r2SCAN predicts that YZrCo2 in P4/mmm has a theoretical band gap of 0.00 eV.
B3LYP predicts that CuC<sub>2</sub>N<sub>3</sub> (copper(I) dicyanamide) in Cmcm, #63 (ε<sub>biax</sub> = +2% in the (001) plane) has a theoretical band gap of 4.31 eV.
r2SCAN predicts that a HfPd<sub>4</sub>Al<sub>3</sub>(11-20) slab in R-3m, #166 (4.4 Å thick) has a theoretical band gap of 0.00 eV.
revPBE0 predicts that ordered In<sub>0.25</sub>Al<sub>0.75</sub>P<sub>0.5</sub>Sb<sub>0.5</sub> in C2, #5 (fixed InGa<sub>3</sub>P<sub>2</sub>Sb<sub>2</sub> cell) has a theoretical band gap of 2.48 eV.
r2SCAN gives Al<sub>2</sub>Ti<sub>3</sub>N<sub>4</sub> in P-3m1, #164 a theoretical band gap of 0.00 eV.
HSE06+D3 gives layered monoclinic germanium(IV) selenide a theoretical band gap of 2.42 eV. Experimentally, GeSe2 (P21/c) has a band gap of 2.5 eV (crystalline).
HSE12s predicts that Nb<sub>5</sub>Se<sub>4</sub> in I4/m, #87 has a theoretical band gap of 0.00 eV. When Nb5Se4 (I4/m) is measured, the band gap is 0 eV (a metal, no gap).
rSCAN predicts that PtCu3 in Pm-3m (+2% biaxial strain in the (110) plane) has a theoretical band gap of 0.00 eV. When unstrained PtCu3 (ordered L1_2, Pm-3m) is measured, the band gap is 0 eV (metallic, no gap).
r²SCAN+rVV10 gives Ni<sub>2</sub>TaPO<sub>7</sub> in Cm, #8 (remark: not the ground state) a theoretical band gap of 2.13 eV.
HSE06 predicts that RaEu2PdO5 in P4/mbm has a theoretical band gap of 2.28 eV.
HSEsol predicts that the (001) surface of wolframite InTaO4 in P2/c (10.3 Å film) has a theoretical band gap of 4.31 eV.
HSE06 predicts that Cs2UAs2S6 in C2/m has a theoretical band gap of 1.82 eV.